r²SCAN run on Ag2CuY2 in I4/mmm, tetragonal finished: net magnetization = 0.0 μ_B/atom
PBE run on ThCr2Si2-type Co2TlS2 finished: net magnetization = 0.4 μ_B/atom [lab value: net moment = 0.328 μB/atom (from the saturation magnetisation)]
r²SCAN run on simple cubic BiBaO3 finished: net magnetization = 0.0 μ_B/atom
r²SCAN run on Cu2NaP in Cmcm, orthorhombic finished: net magnetization = 0.0 μ_B/atom
r2SCAN+rVV10 run on TlYSe2 in R-3m finished: net magnetization = 0.0 μ_B/atom
r²SCAN run on In2AuAgTh2 in P6_3mc, hexagonal finished: net magnetization = 0.0 μ_B/atom
r²SCAN run on Sc3Dy2S6 in C2/c, monoclinic (remark: 4f moments left out) finished: net magnetization = 0.0 μ_B/atom
r²SCAN run on Ga4BaAs4O13 in I-4, tetragonal finished: net magnetization = 0.0 μ_B/atom
r²SCAN run on Na2Au3Ge in R-3m finished: net magnetization = 0.0 μ_B/atom
r²SCAN run on Rb3SBr in R3c, rhombohedral finished: net magnetization = 0.0 μ_B/atom
LDA run on TiCoAs in F-43m, on the lattice of TiCoSb finished: net magnetization = 0.0 μ_B/atom
r2SCAN+rVV10 run on SrCsI3 in Cmcm, orthorhombic finished: net magnetization = 0.0 μ_B/atom
HSEsol run on In4Ba5Te4S7 in Imm2, orthorhombic finished: net magnetization = 0.0 μ_B/atom
r²SCAN run on EuMgRuH6 in F-43m finished: net magnetization = 0.8 μ_B/atom
r2SCAN+U run on Cr3FeLi4O8 in C2/m, monoclinic finished: net magnetization = 0.1 μ_B/atom
r2SCAN+U run on Mn7Co3O16 in Pm, monoclinic (remark: the magnetic order is undecided) finished: net magnetization = 0.0 μ_B/atom